Computed values

Calculations on YTeBr in P4/nmm, no. 129 with vdW-DF2 yield a K_0 of 50 GPa.
Calculations on SrNiSe₃ in P6₃mc, no. 186 with AM05 (remark: doubtful) yield a theoretical band-gap energy of 0.00 eV.
Calculations on Y₂ScAu₆ in C2/m, no. 12 with r2SCAN yield a principal EFG component V_zz at the Y site of 1.70 ×10²¹ V/m², an electric field gradient asymmetry η at the yttrium nucleus of 0.60, a principal EFG component V_zz at the Sc site of 0.47 ×10²¹ V/m², an electric field gradient asymmetry η at the scandium nucleus of 0.98, an unsigned quadrupole coupling constant (QCC) of Sc of 2.52 MHz and a highest zero-field quadrupole resonance frequency of the Sc nuclei of 0.484 MHz.
With LDA, we obtain for CoPt₇ in Fm-3m, no. 225 (remark: doubtful: it includes the strain energy of another functional's geometry) a ΔH_f of 0.01 eV/atom.
With r2SCAN+SOC, we obtain for TaNbC₂ in P-6m2, no. 187 an average DOS within approximately ±0.2 eV of the Fermi level of 0.402 states/eV per atom and an average Fermi velocity of 6.525 10⁵ m/s.
With r2SCAN, we obtain for Mg₄TiN₄ in P-1, no. 2 (at 600 kelvin) a cubic anharmonicity of the forces at classical thermal amplitudes as a percentage of the harmonic term of 19, a 4ph percentage of the scattering rate of heat-carrying modes of 8 and a percent of lattice heat conduction due to interband phonon tunneling of 15.
Calculations on the junction between In₀.₃₇₅Al₀.₆₂₅As and AlAs₀.₅Sb₀.₅ on InP(001) with HSE06 with spin–orbit coupling yield an E_c(second layer) - E_c(first layer) of 0.234 eV, an E_v(first layer) - E_v(second layer) of -0.279 eV, a theoretical E_g(first layer) of 1.611 eV and a theoretical E_g(second layer) of 1.566 eV.
Calculations on CoNi₃Cu₂ in P3m1, no. 156 with PET-OMat-S (machine-learned potential) (remark: without LO-TO splitting) yield a highest phonon wavenumber at q = 0 (without LO–TO splitting) of 289 cm^-1.
With PBEsol, we obtain for Pb₂HfNbO₆ in R3m, no. 160 (remark: without LO-TO splitting) a highest phonon wavenumber at q = 0 (without LO–TO splitting) of 780 cm^-1.
Calculations on Li₂Mo₄O₁₃ in P-1, no. 2 with r2SCAN shifted to the HSE06 gap yield a threshold energy for direct absorption of 1 per micrometer of 4.25 eV, a theoretical absorption edge offset above E_g of 0.63 eV, a threshold energy for direct absorption of 10 per micrometer of 4.61 eV, an optical absorption coefficient for vertical transitions at a wavelength of 589 nm of 0.00 per μm and a theoretical maximum power conversion efficiency of a 0.5 μm thick solar cell from direct absorption of 0.1 %.
With r2SCAN with spin–orbit coupling, we obtain for Ba₂SrO₃ in Immm, no. 71 a magnitude of the valence-band spin splitting of 0.00 meV, a k-linear spin-splitting coefficient of the valence band of 0.00 eV Å, an energy separation of the spin-split conduction bands of 0.00 meV and a linear spin-splitting coefficient of the conduction band of 0.00 eV Å.
With r2SCAN+rVV10, we obtain for BiCl3 in Pnma a V/N of 26.0 A^3/atom. In the lab, BiCl3 (Pna21) shows a volume of 27.58 Å³/atom (diffraction).